formula & space group & case & method & cell volume per atom [Å^3/atom] & experiment \\
\hline
RaSrMg$_2$S$_4$ & Cm, No. 8 & - & r²SCAN+rVV10 & 25.5 & - \\
BaHgCrF$_4$ & I-4m2, No. 119 & - & r²SCAN+U & 18.9 & - \\
HBO$_2$ & Pmn2$_1$, No. 31 & - & HSE06 & 6.4 & HBO2 (P21/c): volume = 8.87 Å³/atom (diffraction) \\
Ba2CrP2 & Ibam & - & r2SCAN & 28.7 & - \\
BaPbHgF6 & P3m1 & - & r2SCAN & 17.1 & - \\
TiTaC$_2$ & R-3m, No. 166 & - & WC & 10.5 & - \\
Ba6MnHg2Ge & P4/nmm & - & r2SCAN & 43.4 & - \\
α-Zr & P6$_3$/mmc, No. 194 & 1.5 GPa & PBE & 23.0 & Zr (P63/mmc) at ambient pressure: volume = 23.28 Å³/atom (diffraction) \\
CrP2O7 & C2 & - & r²SCAN+rVV10 & 10.7 & - \\
LaSiP$_3$ & P2$_1$, No. 4 & - & r2SCAN & 22.2 & - \\
InCuO & Cmme, No. 67 & 10 GPa & PBEsol & 13.9 & - \\
Fe$_3$Zn & P6$_3$/mmc, No. 194 & - & r2SCAN & 12.2 & - \\
TiTaN & Cmmm, No. 65 & - & PBE & 13.0 & - \\
NbSiC$_2$ & R3m, No. 160 & - & PBE & 12.4 & - \\
wurtzite CdO & P63mc & - & r2SCAN & 16.2 & CdO (Fm-3m): volume = 12.95 Å³/atom (diffraction) \\
wurtzstannite Cu$_2$ZnSnS$_4$ & - & - & r2SCAN & 19.8 & Cu2ZnSnS4 (I-4): volume = 20.02 Å³/atom (293 K, diffraction) \\